First-principles data

[PBE] zinc-blende InP [F-43m], -2.4% uniaxial strain along [111]: volume per atom = 26.1 Å^3/atom; vs experimental value: unstrained InP (F-43m): volume = 25.41 Å³/atom (diffraction)
[PET-OMAD-S+D3(BJ) (machine-learned potential)] monoclinic SnSSe [P2_1/m, no. 11], isolated sheet, thickness 1 layer: cleavage energy E_cl = 0.53 J m⁻²
[PBE] tetragonal Ta2RuPdSn2 [I-42d, no. 122]: volume per atom = 20.1 Å^3/atom
[r2SCAN+rVV10] Na2SiTe3 [P-1]: formation energy = -0.63 eV/atom
[PBE] orthorhombic Mg2ZnO3 [Immm, no. 71], under biaxial strain of +1% in the (010) plane: static dielectric constant = 16.5
[r2SCAN] tetragonal BaF2 [P4_2/mnm, no. 136]: mass density = 4.07 g/cm³, E_coh per atom = 5.30 eV/atom; vs experimental value: BaF2 (Fm-3m): density = 4.89 g/cm³ (printed as specific gravity), cohesive energy = 5.31 eV per atom (heats of formation)
[LDA] 1T-SnSe2, isolated sheet, 5 layers thick: cleavage energy E_cl = 0.21 J m⁻²
[r2SCAN+rVV10] monoclinic Si(OH)F3 [Pc, no. 7]: formation energy = -2.75 eV/atom